Calculated properties

Mo4Ru (I4/m) by PET-OMat-S (machine-learned potential) -> cell volume per atom 15.4 Å3/atom
AuZn8Ga2 (C2/m) by r2SCAN meta-GGA -> DOS at the Fermi level (SOC included) 0.25 per eV per atom
orthorhombic SrPbO3 (Pnma) by r2SCAN meta-GGA -> Γ-point frequency of the computational cell's topmost phonon branch 598.5 cm-1
GeBr2Cl2 (F-43m), carriers: electrons by a model fitted to full electron-phonon transport (PBEsol, on bands fitted to HSE06's) -> optimal orientation-averaged n-type S²σ from a model fitted to full e-ph matrix elements 2.3 μW/(cm K²)
cubic SiGe(110)/monoclinic Cu2GeSe3(010) stack by r2SCAN+rVV10 -> W_sep 1.99 J/m², shortest interfacial contact distance 2.32 Å, interface dipole potential step ΔV -0.0601 eV
Ti2NiIr (Fmmm) by r2SCAN meta-GGA -> real part of the dielectric function at 633 nm 6.7, imaginary relative permittivity (2nk) at 633 nm 16
tetragonal CsAuCl3 perovskite by r2SCAN+rVV10 -> shear elastic modulus 9.4 GPa, Young's modulus (Y) 24.5 GPa, lateral contraction ratio ν 0.30, ρ 4.98 g/cm³, bulk modulus 20.3 GPa, universal anisotropy index (5G_V/GR + KV/KR − 6) 0.93
SrHfCuAs2 (I-4m2) by r2SCAN meta-GGA -> min. optical phonon freq. at Γ (imag. as negative) 60.14 cm-1
ordered Rb0.5Li0.5I (Immm) by vdW-DF -> calculated energy gap 3.80 eV
RbHgPaCl6 (P-31c) by r2SCAN+rVV10 -> mean net atomic charge of Rb from Bader analysis 0.91 e, mean net atomic charge of Hg from Bader analysis 0.07 e, mean net atomic charge of Pa from Bader analysis 2.65 e, mean net atomic charge of Cl from Bader analysis -0.60 e
Sr2NiZn2 (C2/m) by r2SCAN meta-GGA (remark: metallic, and in good metals electrons carry most of the heat) -> ratio of bulk modulus to shear modulus 2.52, longitudinal wave velocity 3.33 km/s, sound velocity vT (shear mode) 1.70 km/s, Debye velocity 1.90 km/s, Debye temperature (ΘD) 192 K, lower limit of lattice thermal conductivity 0.43 W/m·K
A15 V3Pd (Pm-3n), Nb_V defect, 1 in 24 by r2SCAN meta-GGA -> near-Fermi-level density of states (DOS, window half-width ≈ 0.4 eV) 1.263 states/eV per atom
Rb2K2Au4SeS3 (Imm2) by r2SCAN meta-GGA -> directional harmonic mean hole mass ⟨1/mh*⟩⁻¹ 0.903 mₑ, Γ-point frequency of the computational cell's topmost phonon branch 330.7 cm-1, mixing enthalpy with respect to Amm2 RbKAu2S2 and Amm2 RbKAu2Se2 3.010 meV atom⁻¹
ZrF4·3H2O (P2_1/c) by r2SCAN+rVV10 -> energy above the convex hull 0.0 meV atom⁻¹, energy of cohesion 4.45 eV per atom, ρ 2.87 g/cm³; vs measured: ZrF4(H2O)3 (P-1): density = 2.792 g/cm³ (single crystal)
Laves phase Ti2Ni3Si, double counting: fixed, bands: pbesol, kelvin: 600 by PBEsol+DMFT at 600 K with a fixed double counting -> share of the density of states projected onto magnetic ions at the poorer gap edge in dynamical mean-field theory (0 if there is no gap or a wide band sets it) 0.00 %
CaBe2P2 (P-3m1), at 600 K by r2SCAN meta-GGA -> a-axis lattice thermal conductivity 12 W/m·K, b-axis lattice thermal conductivity 12 W/m·K, lattice thermal conductivity along the c axis 7.7 W/m·K
ScZr2Pt9 (P4/mmm) by r2SCAN meta-GGA -> colour parameter L* 80, CIE 1976 a* coordinate 2, CIELAB yellow-blue coordinate b* -4, C*ab 5
PdAg2Au8 (C2/m) by r2SCAN meta-GGA -> ρλ figure of merit along the worst transport axis 11.4 ×10⁻¹⁶ Ω m²
C17H12FN3OS2 (P-1) by r2SCAN+rVV10 -> effective electron mass at 15° to the [1−11] direction 5.4 mₑ, effective electron mass at 18° to the [1−1−1] direction 30 mₑ, effective electron mass at 16° to the [110] direction 36 mₑ
In(SeO4)F (C2/m) by r2SCAN meta-GGA -> me* along b 0.42 mₑ, effective electron mass at 11° to the [101] direction 0.50 mₑ, effective electron mass at 10° to the [10−1] direction 0.54 mₑ
rock-salt YN (Fm-3m), +2.25% shear strain between [001] and [110] by DSH -> calculated minimum direct band gap 1.575 eV; vs measured: unstrained YN (Fm-3m): smallest direct gap = 1.45 eV (powder, optical absorption edge)
LaIrAuSn2 (P2_1/m) by r2SCAN meta-GGA -> DOS at the Fermi level (SOC included) 0.49 per eV per atom
HfSiO4 (hafnium orthosilicate) (I4_1/amd), F_O–v_Si center by r2SCAN meta-GGA (remark: the host may rearrange around F_O–v_Si(+2); a lower state of F_O–v_Si(+2) may be missing; F_O–v_Si can rearrange into a lower defect; v_Si(+1) can rearrange into a lower defect; the host may rearrange around v_Si(+1); v_Si can rearrange into a lower defect) -> binding energy Eb ((F_O–v_Si)[+2] from F_O[+1] + v_Si[+1], positive if bound) 3.36 eV
Ga2Ge2O7 (P2/m) by HSE06 with spin-orbit coupling where it matters, over all directions -> electron effective mass 0.28 mₑ
crystalline Ti3AlC4 electrode on a-ZrO2, with 4.5 O/nm² at the interface by r2SCAN with HSE06 band edges (remark: a learned potential made the glass; doubtful) -> ΦBp 4.268 eV
AlAsO3 (aluminum arsenite) (R-3) by r2SCAN+rVV10 -> single-crystal elastic constant C11 278 GPa, single-crystal elastic constant C12 66.7 GPa, single-crystal elastic constant C13 12.0 GPa, single-crystal elastic constant C33 30.4 GPa, single-crystal elastic constant C44 9.2 GPa, single-crystal elastic constant C14 1.5 GPa
Ni3P2 (P-4m2), +3% uniaxial strain along [100], other dimensions held by r2SCAN+rVV10 -> calculated energy gap 0.00 eV
NiSb on diamond(001) by r2SCAN meta-GGA -> interface energy 3.96 J/m²
Nb4C2AsS (P-6m2) by r2SCAN meta-GGA -> 4p orbital population per As atom (occupied states) 3.6, centroid of the occupied As 4p PDOS (EF = 0) -3.99 eV, 3p orbital population per S atom (occupied states) 4.5, centroid of the occupied S 3p PDOS (EF = 0) -5.77 eV
Tl2IF (Pnma) by r2SCAN+rVV10 -> electric field gradient (EFG) Vzz at iodine nuclei 4.88 ×10²¹ V/m², EFG asymmetry parameter η at the I site 0.68, abs(CQ) for I 81.2 MHz, position of the highest-frequency peak in the iodine NQR spectrum 22.6 MHz, electric field gradient (EFG) Vzz at fluorine nuclei 1.93 ×10²¹ V/m², EFG asymmetry parameter η at the F site 0.11
CaAl12Si4O27 (P-3) by r2SCAN meta-GGA -> mean net atomic charge of Ca from Bader analysis 1.66 e, mean net atomic charge of Al from Bader analysis 2.59 e, mean net atomic charge of Si from Bader analysis 3.32 e, mean net atomic charge of O from Bader analysis -1.71 e
YAgW2O8 (C2/m) by r2SCAN meta-GGA -> calculated dE_g^dir/d ln V -0.12 eV, bulk modulus 114 GPa